Calculated properties

| compound | space group | system | functional | remark | result | experiment |
|---|---|---|---|---|---|---|
| BaAg2SnSeS3 | P1 | - | r2SCAN+rVV10 and r2SCAN | - | largest longitudinal e 0.23 C/m²; largest longitudinal d 5.8 pC/N; largest shear d 11.2 pC/N; size of hydrostatic d 2.1 pC/N; largest longitudinal g 55.5 mV m/N; largest thickness coupling k2 0.9 % | - |
| orthorhombic SnGe$_5$ | Imm2 | +3% equibiaxial strain in (010) | r2SCAN meta-GGA | - | lattice constant a 4.240 Å; lattice constant b 12.21 Å; lattice constant c 6.010 Å; density 5.142 g/cm³; mean distance to the nearest neighbour 2.513 Å; shortest distance from Ge to its first shell of neighbours 2.481 Å | - |
| trigonal Y$_3$SI$_7$ | P3m1 | - | r2SCAN+rVV10 | - | field gradient Vzz (Y) -2.17 ×10²¹ V/m²; field gradient's asymmetry (Y) 0.22; field gradient Vzz (S) -0.023 ×10²¹ V/m²; field gradient's asymmetry (S) 0.00; quadrupole coupling size (S) 0.039 MHz; highest NQR line (S) 0.020 MHz | - |
| trigonal CaMg$_2$As$_2$ | P$\bar{3}$m1 | calculated at 300 K | r2SCAN meta-GGA | - | median free path (heat carriers) 26 nm; median speed (heat carriers) 2.9 km/s; median lifetime (heat carriers) 9.5 ps | - |
| monoclinic Ti$_2$TaCu$_3$ | P2/m | - | optB88-vdW | - | volume 15 Å³ per atom | - |
| orthorhombic SrPdSi$_2$ | Cmcm | - | r2SCAN meta-GGA | - | electrons per atom (filled shells, Pd 4d) 9.3; band centre from the Fermi level (filled shells, Pd 4d) -4.05 eV; electrons per atom (filled shells, Si 3p) 3.1; band centre from the Fermi level (filled shells, Si 3p) -3.02 eV | - |
| GaAlS3 | Cc | - | r2SCAN meta-GGA | - | bulk modulus 37 GPa | - |
| sarcopside Fe3(PO4)2 | P21/c | - | r2SCAN+U | - | volume 12 Å³ per atom | volume = 11.52 Å³/atom (60 K, diffraction) |
| tetragonal GaAlTeO$_6$ | P4$_2$nm | - | r2SCAN shifted to the HSE06 gap | - | onset of direct absorption at 1 per μm 4.54 eV; calculated onset above band gap 0.85 eV; onset of direct absorption at 10 per μm 5.59 eV; direct absorption at 589 nm 0.00 per μm; efficiency of an ideal solar cell 0.5 μm thick by direct absorption 0.0 % | - |
| Ag2SnTeO6 | C2/m | - | r2SCAN meta-GGA | - | energy above hull 71 meV/atom; cohesive energy 3.80 eV/atom; density 7.72 g/cm³; formation energy with spin-orbit coupling -0.954 eV/atom | - |
| Ti$_3$SiC$_2$/diamond(001) | - | - | r2SCAN meta-GGA | - | interface energy 0.32 J/m² | - |
| orthorhombic Pu$_2$O(PO$_4$)$_2$ | C222$_1$ | - | r2SCAN+U | - | magnetisation 0.47 T | - |
| monoclinic ZrO$_2$ | P2$_1$/c | Nb substitutional on Zr complexed with an O self-interstitial | PBE0 | Nb_Zr–O_i(-3) is lower with its parts further apart; the host may rearrange around Nb_Zr–O_i(-3) | binding energy (positive if they attract) (Nb_Zr(-1) + O_i(-2) → Nb_Zr–O_i(-3)) -0.45 eV | - |
| trigonal KEr(SeO$_4$)$_2$ | P$\bar{3}$ | - | r2SCAN meta-GGA | - | field gradient Vzz (Se) -7.23 ×10²¹ V/m²; field gradient's asymmetry (Se) 0.00 | - |
| Ag4SiO4 | P42/n | C on O's site, in equilibrium with the phases into which the crystal would decompose | r2SCAN with HSE06 band edges | - | formation energy with Fermi level at valence band top (charge +2) 8.76 eV; formation energy with Fermi level at valence band top (charge -1) 10.93 eV; formation energy with Fermi level at valence band top (charge -2) 13.16 eV | - |
| monoclinic Sr$_2$CdIrO$_6$ | P2$_1$/c | (011)-oriented surface | r2SCAN meta-GGA | may be polar | surface energy 1.3 J/m² | - |
| non-crystalline Zr$_{23.3}$Hf$_{5.5}$Y$_{5.5}$O$_{65.8}$ | - | - | r2SCAN+rVV10 | a learned potential made the glass | mean Born charge (Hf) 4.99 e; mean Born charge (O) -2.55 e; mean Born charge (Y) 3.99 e; mean Born charge (Zr) 5.10 e | - |
| trigonal LiSrCrF$_6$ | P312 | neutral Sr self-interstitial, 27-atom supercell | r2SCAN meta-GGA | doubtful: two programs disagree under PBEsol | largest spin moment on one atom 3.740 μB | - |
| tetragonal CaVRh$_2$ | P4/mmm | - | r2SCAN meta-GGA | - | net moment 0.2 μB per atom | - |
| tetragonal Ba$_7$Ru$_8$O$_{32}$ | P$\bar{4}$ | - | r2SCAN meta-GGA | - | bulk modulus 49 GPa | - |
| Sc3Pt2Al | Immm | -1% biaxial strain in the (001) plane | HSE06 hybrid DFT | - | lowest optical phonon at the zone centre (negative if imaginary) 54.84 cm⁻¹ | - |
| monoclinic Fr$_2$Ca$_3$I$_8$ | C2/m | - | r2SCAN+rVV10 | - | volume 50 Å³ per atom | - |
| IrGe$_4$(10$\bar{1}$0) on top of SrH$_2$(001) | - | - | r2SCAN+rVV10 | - | shortest distance across 1.64 Å; interface dipole 2.39 eV | - |
| tetragonal K$_3$InBr$_4$ | I4/mmm | (100)-oriented surface, d$_{slab}$ = 13.1 Å | r2SCAN meta-GGA | - | surface electron affinity 1.5 eV | - |
| tetragonal Sc$_2$CuZn | P4/mmm | - | r2SCAN meta-GGA | - | interband ε2 (0.5 eV) 43; interband ε2 (0.75 eV) 14; interband ε2 (1 eV) 8.7; interband ε2 (1.25 eV) 10; interband ε2 (1.5 eV) 11; interband ε2 (2 eV) 10 | - |
| monoclinic Hf$_2$SnBiSb$_2$ | Cm | - | r2SCAN meta-GGA | - | density of states within about 0.4 eV of the Fermi level 0.354 states/eV per atom; highest zone-centre vibration of the computed cell 199.6 cm⁻¹; energy of mixing from Hf2SnSb3 and Hf2SnBi3 in the P-4m2 structure 14.90 meV/atom | - |
| monoclinic ZnGe$_2$F$_6$ | C2/c | electrons | r2SCAN + SOC | - | Seebeck coefficient at 300 K (doping 1e+18 per cm³) -717 μV/K; Seebeck coefficient at 300 K (doping 1e+19 per cm³) -519 μV/K; Seebeck coefficient at 300 K (doping 1e+20 per cm³) -326 μV/K; Seebeck coefficient at 300 K (doping 1e+21 per cm³) -148 μV/K | - |
| tetragonal Hf$_2$Pt$_2$GaSb | I$\bar{4}$2d | holes | HSE06 + SOC | - | Seebeck coefficient at 900 K (doping 1e+18 per cm³) 656 μV/K; Seebeck coefficient at 900 K (doping 1e+19 per cm³) 476 μV/K; Seebeck coefficient at 900 K (doping 1e+20 per cm³) 281 μV/K; Seebeck coefficient at 900 K (doping 1e+21 per cm³) 110 μV/K | - |
| tetragonal HfZr$_2$N$_4$ | I$\bar{4}$2d | - | r2SCAN meta-GGA | - | volume 11 Å³ per atom | - |
| tetragonal CrNiPd$_2$ | P4/mmm | - | r2SCAN meta-GGA | - | permittivity at 633 nm (ε1) -6.8; permittivity at 633 nm (ε2) 15 | - |
| tetragonal LuSc$_4$RhPd$_3$Cu | P4/nmm | - | r2SCAN meta-GGA | - | shear modulus 34 GPa; Young's modulus 92 GPa | - |
| rhombohedral Bi$_2$SnS$_4$ | R$\bar{3}$m | - | strained cells' stresses (r2SCAN+rVV10) | - | longitudinal modulus, as AMSET was given it 70 GPa | - |